Calculated properties

| Formula | Space group | Case | Theory | Remark | Volume [Å³ per atom] | measured |
|---|---|---|---|---|---|---|
| monoclinic Cs3 Ga1 O3 | C2/m | - | r2SCAN meta-GGA | - | 23.4 | - |
| Magnéli phase V5O9 | P-1 | - | r2SCAN meta-GGA | - | 10.0 | volume 9.99 Å³/atom (diffraction) |
| monoclinic Cs2 O4 Pb1 Zn1 | Pc | - | r2SCAN meta-GGA | - | 20.5 | - |
| RbNaMgCl4 | Pmc21 | - | r2SCAN meta-GGA | - | 24.8 | - |
| monoclinic Ag1 Lu1 Se1 Te1 | P2/m | - | PET-MAD-S 1.6 (machine-learned potential) | - | 25.9 | - |
| tetragonal ordered SrAu5Al0.5Ga0.5 | P-4m2 | -1% [001] uniaxial strain | r2SCAN meta-GGA | - | 19.7 | - |
| hexagonal C1 Si1 Zr2 | P63/mmc | - | DFT (PBEsol) | - | 15.8 | - |
| rhombohedral Ru1 Ti1 | R-3m | - | BEEF-vdW | - | 14.7 | Ru1 Ti1 (Pm-3m): volume 14.47 Å³/atom (diffraction) |
| tetragonal Al1 In1 Pt1 | P4/nmm | +0.75% [100] uniaxial strain | HSE06 hybrid DFT | - | 19.5 | - |
| hexagonal O6 Rb1 Sc1 Se2 | P63mc | - | LAK | - | 16.7 | volume 16.57 Å³/atom (298 K, diffraction) |
| trigonal I6 Mn1 Pt1 | P-31m | - | r2SCAN+U+rVV10 | - | 36.4 | - |
| tetragonal Al1 Nb1 O4 | I-4m2 | - | DFT (PBEsol) | - | 11.4 | - |
| YCoGaTe5 | P-1 | - | r2SCAN+rVV10 | - | 30.1 | - |
| ZnZrRuRh | F-43m | - | HSE06 hybrid DFT | - | 15.3 | - |
| orthorhombic B2 O6 Pb1 Zn2 | Pccn | - | r2SCAN meta-GGA | - | 13.4 | volume 13.37 Å³/atom (290 K, diffraction) |
| V2BC | Amm2 | - | r2SCAN+rVV10 | - | 8.5 | - |
| tetragonal Al1 Cr1 O6 Sb1 | P-421m | - | r2SCAN meta-GGA | - | 9.9 | - |
| 1T-HfSe2 | P-3m1 | - | DFT-LDA | - | 23.1 | - |
| rhombohedral Au1 Cu3 Sn6 | R-3m | -3% [0001] uniaxial strain | r2SCAN meta-GGA | - | 21.3 | - |
| monoclinic Al8 Au1 H48 Li7 Rb16 | C2/m | - | r2SCANh | - | 14.7 | - |
| Rb3BiPu2Te6 | C2/m | - | r2SCAN+rVV10 | - | 38.6 | - |
| Y6Ge2PTe3 | C2/m | - | r2SCAN+rVV10 | - | 26.8 | - |
| monoclinic Cl6 Na1 Tl2 V1 | C2/m | - | r2SCAN+U+rVV10 | - | 26.9 | - |
| triclinic O14 P4 Sn3 | P-1 | - | r2SCAN+rVV10 | - | 15.1 | - |
| trigonal Al4 Ca1 O16 Pb1 Si4 | P-3 | - | r2SCAN+rVV10 | - | 13.2 | - |
| Ag4Al | Immm | at 15 GPa | AM05 | - | 14.8 | - |
| hexagonal Nb1 Pt1 Si1 | P63mc | - | optB88-vdW | - | 15.9 | Nb1 Pt1 Si1 (Pnma): volume 15.00 Å³/atom (diffraction) |
| triclinic ordered GeSe0.875S0.125 | P-1 | - | r2SCAN+D4 | - | 23.6 | - |
| Ca2LaGaS5 | Pnma | - | r2SCAN meta-GGA | - | 23.0 | - |
| hexagonal C2 Sb1 Sc4 Si1 | P-6m2 | - | r2SCAN meta-GGA | - | 17.2 | - |
| monoclinic Mn3 O8 W1 | P2 | - | r2SCAN meta-GGA | not the ground state | 10.2 | - |
| trigonal F1 H1 La2 S1 Se1 | P3m1 | m/n superlattice, m = 1, n = 1 | SevenNet-l3i5 (machine-learned potential) | - | 19.8 | - |